Formula; Space group; System; experiment; Functional; Remark; Result
zinc-blende GaP; F-43m; -; electronic permittivity = 8.8 (cubic), refractive index = 3.31 (visible); PBE+D4; -; "mean high-frequency relative permittivity 10.33; mean long-wavelength refractive index 3.214; linear birefringence (e-ray index minus o-ray index) 0.000"
AlB2-type TaB2; -; under 2 GPa pressure; TaB2 (P6/mmm) at ambient pressure: resistivity = 14 μΩ cm (295 K, handbook value), resistivity = 32.5 μΩ cm (298 K, probably sintered sample); PBEsol; -; "phonon-induced electrical resistivity parallel to the basal plane at 300 K 9.187 micro-ohm cm; phonon contribution to the c-axis resistivity at 300 K 9.076 micro-ohm cm; electron-phonon interaction constant lambda 0.844; electron mean free path at 300 K 6.845 nm"
In2AsSeI; Pmn21, no. 31; -; -; r2SCAN+rVV10; -; "separation ΔE between the top valence band and the next lower band at the hole band edge 0.32 eV; smallest vertical gap to the next band up among states near the conduction band edge 1.07 eV; minimum VB1–VB2 splitting over states near the VBM 0.22 eV"
Ni2Si5P7; Imm2, no. 44; -; -; r²SCAN; -; "ρ 3.25 g/cm^3; cohesive energy 4.29 eV atom⁻¹; total DOS at the Fermi energy 0.175 per eV per atom"
KAg2SbS4; I-42m, no. 121; -; -; r²SCAN; -; "ρ 4.13 g/cm^3; ΔE vs. competing phases -6 meV atom⁻¹"
Th3Sb4; I-43d, no. 220; -; -; r²SCAN; -; formation energy from the elements -1.11 eV atom⁻¹
Hf2Ni2Bi3; R3m, no. 160; -; -; r2SCAN with spin-orbit coupling; -; r2SCAN mean spin splitting at E_F 116 meV
B2AsSb; P-4m2, no. 115; +2% (100) biaxial strain; -; PBEsol on HSE06 bands with spin–orbit coupling; doubtful; "directionally averaged electron mobility at 300 K 595.4 cm² V⁻¹ s⁻¹; electron mobility at 300 K averaged over directions in the strained plane 667.2 cm² V⁻¹ s⁻¹; electron mobility μ_e normal to the strain plane at 300 K 451.8 cm² V⁻¹ s⁻¹; μ_h (300 K, directional average) 3028 cm² V⁻¹ s⁻¹; ⟨μ_h⟩ in the strained plane (300 K) 1818 cm² V⁻¹ s⁻¹; p-type carrier mobility at 300 K, perpendicular to the plane of applied strain 5448 cm² V⁻¹ s⁻¹"
MnSbO2(OH); Cc, no. 9; -; -; BEEF-vdW; -; ρ 4.29 g/cm^3
Na2Te; Fm-3m; -1.6% uniaxial strain along [110]; -; PBEsol; -; bulk modulus 21 GPa
LiI; P63mc, no. 186; applied [11-20]–[0001] shear of +1.5%; LiI (P63mc): optical gap = 6.12 eV (film, exciton spectrum); WC; -; theoretical smallest direct gap 4.269 eV
ordered SrHf0.5Ti0.5O3; Amm2, no. 38; -; -; LAK; doubtful; average electron effective mass 3.02 m0